Task: estimate the DFT (r2SCAN) result for Ag₃AuCa₂ (#8).
Answer: C11 85.0 GPa, C12 53.9 GPa, C13 47.5 GPa, C22 96.7 GPa, C23 56.1 GPa and C33 71.0 GPa

Task: estimate the DFT (r2SCAN) result for CaMgCu (P21/c).
Answer: ħω_p (intraband, unscreened) 4.14 eV, smallest principal value of unscreened ħω_p 3.65 eV, first (lowest) plasmon energy 10.08 eV, quasi-static Q_LSPR (−ε1/ε2) at 633 nm 1.8, solar absorptance at zero transmittance 21 % and VLT (10 nm film) 43 %

Q: What does DFT (r2SCAN) give for LaMgRuIn3 (Pmma)?
A: The Re εr at 633 nm wavelength is 2.1 and the imaginary part of the dielectric function at 633 nm is 25.

Q: What does DFT (r2SCAN) give for Al₃Hf₂Ir₂NiSc (#38)?
A: The Sc 3d electron count per atom (filled states) is 1.9, the Sc 3d-band center vs. EF (occupied states) is -2.29 eV, the Hf 5d electron count per atom (filled states) is 3.0, the Hf 5d-band center vs. EF (occupied states) is -2.91 eV, the Ni 3d electron count per atom (filled states) is 8.9 and the Ni 3d-band center vs. EF (occupied states) is -2.22 eV.

Task: estimate the r2SCAN+rVV10 result for CaSe₂Sr(213̄4) surface (#166) (outermost layer CaSe2Sr, subsurface CaSe2Sr, from the bulk band edges).
Answer: VBM depth below vacuum 4.84 eV

Task: estimate the OFR2 result for GaPd₄Sn (#31).
Answer: E_form -0.58 eV/atom

Q: What does r2SCAN+D3(BJ) give for AgCuGeHgS₃Te (#1) (remark: doubtful: the gap is so narrow that the bands may be inverted)?
A: The me* is 0.07 m0.

Q: What does r2SCAN shifted to the HSE06 gap + SOC give for BeTe₂Zn (#115)?
A: The long-wavelength limit of the optical refractive index n∞ is 2.68, the ε_inf is 7.20, the n(589 nm) is 2.89, the optical birefringence (λ → ∞) is 0.019, the Δn at 589 nm is 0.017 and the photon energy hν at the 1 per micron onset of direct absorption is 2.88 eV.

Task: estimate the hybrid DFT (HSE06) result for Mg₃N₄U (#139).
Answer: computed band-gap energy 2.67 eV

Q: What does r2SCAN with HSE06 band edges give for a Mo-for-Ba substitution in tetragonal BaO₃Ti (#99) (remark: further charges may be stable; By its imaginary polar vibration the perfect crystal would distort at 0 K, and these numbers are for the undistorted form)?
A: The unpaired electron number in the q = +4 state is 0.00, the unpaired electron number in the q = +3 state is 1 and the unpaired electron number in the q = +2 state is 2.

Q: What does DFT (r2SCAN) give for CaGePd₂ (#62)?
A: The reflectance at 450 nm is 46 %, the reflectance at 550 nm is 52 %, the reflectance at 633 nm is 48 % and the reflectance at 650 nm is 48 %.

Task: estimate the DFT (r2SCAN) result for Pd7InSi2 (I4/mmm).
Answer: DOS(EF) 0.29 per eV per atom

Q: What does MS-B86bl give for ScAlPAs (R3m) (+0.5% biaxial strain in the (11-20) plane)?
A: The E_strain is 0.321 meV per atom and the avg. in-plane stress (+ = tension) is 0.554 GPa.

Task: estimate the DFT (r2SCAN) result for Al₂ZnZr (#123).
Answer: reflectance at 450 nm 52 %, reflectance at 550 nm 51 %, reflectance at 633 nm 48 % and reflectance at 650 nm 47 %

Task: estimate the DFT (r2SCAN) result for Li₃MgNb₃O₂₄W₄Zr (#3).
Answer: ε_inf 4.51, frequency of the lowest-lying optic mode at the zone centre -34 cm^-1 and wavenumber of the highest vibrational mode at the Brillouin zone center with TO–LO splitting 994 cm^-1

When Cr2GaC (P63/mmc) is measured, the bulk modulus is 188 GPa (powder, synchrotron XRD in a diamond anvil cell to 50 GPa).
Q: What does AM05 give for Cr2GaC (P63/mmc)?
A: The B0 is 204 GPa.

Q: What does r2SCAN+rVV10 give for the (001) surface of V5GaC2 (Immm)?
A: The E_vac − EF is 4.60 eV.

Q: What does r2SCAN+rVV10 give for AuCl₆HgTl₂ (#12)?
A: The magnetic moment is 0.00 μB per atom.

Q: What does DFT (r2SCAN) give for K₂O₂₆PdS₈(001) surface (#2) (outermost layer O, subsurface O and K)?
A: The outward relaxation of surface O atoms relative to the slab center is -0.01 Å.

Q: What does DFT (r2SCAN) give for Pd₃RhSb₂ (#12)?
A: The average net Bader charge per Rh atom is -0.30 e, the average net Bader charge per Pd atom is -0.25 e and the average net Bader charge per Sb atom is 0.53 e.

Task: estimate the r2SCAN+rVV10 with HSE06 band edges result for a N-for-O substitution in C₆H₃Cl₂OTl (#14) (at the chemical potentials of the host's decomposition phases).
Answer: defect formation enthalpy with the Fermi energy at midgap 2.44 eV

Q: What does r2SCAN+rVV10 give for Cl₈Li₂OsPb (#2)?
A: The shortest Os–Cl bond length is 2.30 Å, the shortest Li–Cl bond length is 2.33 Å and the shortest Pb–Cl bond length is 2.84 Å.

Q: What does r2SCAN+U give for Co₃Ge₆Li₃O₁₆ (#4) (remark: the magnetic order is undecided)?
A: The magnetic moment is 0.00 μB per atom.

Q: What does r2SCAN+U give for CuF₆MgZn (#102)?
A: The distance to the convex hull is 15 meV per atom and the ρ_calc is 4.42 g/cm³.